{"compound": "orthorhombic AlAu2", "space_group": "Pnma", "method": "r2SCAN meta-GGA", "5d-projected local density of states at the Fermi level per eV per gold atom": 0.060, "3p-projected local density of states at the Fermi level per eV per aluminum atom": 0.22}
{"compound": "rhombohedral SnMnF6", "space_group": "R-3", "method": "GW (G0W0 from r²SCAN)", "theoretical minimum direct energy gap [eV]": 5.61, "theoretical electronic band gap Eg with SOC included [eV]": 5.62, "quasiparticle renormalization factor Z at the VBM": 0.75, "quasiparticle weight at the conduction band minimum": 0.85}
{"compound": "trigonal AlHgAgF6", "space_group": "P-31c", "method": "HSE06 hybrid DFT", "theoretical minimum direct energy gap [eV]": 2.94, "theoretical electronic band gap Eg with SOC included [eV]": 2.84, "theoretical smallest same-k valence-to-conduction gap with SOC [eV]": 2.85}
{"compound": "rhombohedral In8PAs5Sb2", "space_group": "R3m", "method": "r2SCAN meta-GGA", "remark": "without LO-TO splitting", "highest-frequency Γ mode without LO–TO splitting [cm-1]": 310}
{"compound": "YN(100) on hexagonal CdS(11-20)", "method": "r²SCAN+rVV10 with HSE06 band edges", "VBM of YN relative to CdS [eV]": 0.593, "CBM of YN relative to CdS [eV]": -0.534}
{"compound": "CoGa(BO3)2", "space_group": "R-3", "method": "r²SCAN with spin–orbit coupling", "spin-orbit-induced spin splitting in the valence band [meV]": 0.00, "VB spin-splitting coefficient α [eV Å]": 0.00, "spin splitting of the conduction band [meV]": 0.00, "spin-splitting coefficient αCB [eV Å]": 0.00}
{"compound": "LaCuSi", "space_group": "P4/nmm", "method": "BEEF-vdW", "mean atomic volume [Å^3/atom]": 21, "observed": "LaCuSi (P63/mmc): volume = 21.41 Å³/atom (diffraction)"}
{"compound": "cubic Mn3LiRb4Br12", "space_group": "Im-3m", "method": "r²SCAN+U+rVV10", "μ0M [T]": 0.28, "spin polarization at the Fermi level [%]": 100}